Calculations on B₄Cr₃LaO₁₂ (R32, No. 155) with HSE yield a sizes of the largest moments within atomic spheres (Cr) of 2.45 μB.

Calculations on Dy₂Mn₁₂P₇ (P6̄, No. 174) with r²SCAN yield an elastic constant (C11) of 194 GPa, an elastic constant (C12) of 34.8 GPa, an elastic constant (C13) of 44.1 GPa, an elastic constant (C33) of 167 GPa and an elastic constant (C44) of 84.3 GPa.

Calculations on B₉HgRb₂Se₉ (P1̄, No. 2) with r²SCAN yield a distance to the next valence band of 0.06 eV.

With r²SCAN, we obtain for the 119Sn Mössbauer resonance in InMg₉Sn₂ (P4/mmm, No. 123) an isomer shift against CaSnO3 or SnO2 (Sn) of 2.03 mm/s, a quadrupole splitting (Sn) of -0.07 mm/s, a field gradient Vzz (Sn) of 0.89 ×10²¹ V/m² and a field gradient's asymmetry (Sn) of 0.00.

Calculations on Cu₃Ni (Imm2, No. 44) with r²SCAN yield a plasma frequency of 6.19 eV, a rms Fermi velocity of 5.81 ×10⁵ m/s, a resistivity times mean free path of 7.64 ×10⁻¹⁶ Ω m², a lowest plasma frequency of 6.00 eV, a highest plasma frequency of 6.38 eV and a resistivity times mean free path along best axis of 6.39 ×10⁻¹⁶ Ω m².

Calculations on GaRh₂Sc₄Zn (R3̄m, No. 166) with r²SCAN yield a mean Bader basin volume (Sc) of 11.0 Å³, a mean Bader basin volume (Rh) of 26.9 Å³, a mean Bader basin volume (Zn) of 20.2 Å³ and a mean Bader basin volume (Ga) of 22.4 Å³.

Calculations on K2AgAs (Cmcm) with r²SCAN+rVV10 yield an energy above hull of 0.0 meV/atom, a cohesive energy of 2.51 eV/atom and a density of 3.74 g/cm³.

Calculations on B₂Cs₃O₆Y (P3̄m1, No. 164) with r²SCAN yield an energy above hull of 9 meV/atom, a cohesive energy of 5.58 eV/atom and a density of 4.75 g/cm³.

Calculations on cubic Cl₂Sr with r²SCAN+D3 yield a volume of 28.0 Å³/atom. Measurements on it find a volume of 28.30 Å³/atom (diffraction).

Calculations on S₃SeSn₂ (Pm, No. 6) with HSE06 + SOC yield a undoped Seebeck coefficient (best conducting, 900 K) of -114 μV/K, a undoped Seebeck coefficient (second, 900 K) of -1026 μV/K and a undoped Seebeck coefficient (third, 900 K) of -362 μV/K.

With HSE, we obtain for Sc on Ti's site next to a vacancy of Sr in tetragonal SrTiO3 (I4/mcm) (remark: sensitive to the host's soft mode; the perfect host can distort, which the reference lacks; the host may rearrange around Sc_Ti–v_Sr(0)) a transition level above valence band (0/-3) of 0.72 eV.

Calculations on AgBSe₂ (P2₁, No. 4) with r²SCAN+rVV10 yield an energy above hull of 104 meV/atom, a cohesive energy of 3.79 eV/atom and a density of 5.37 g/cm³.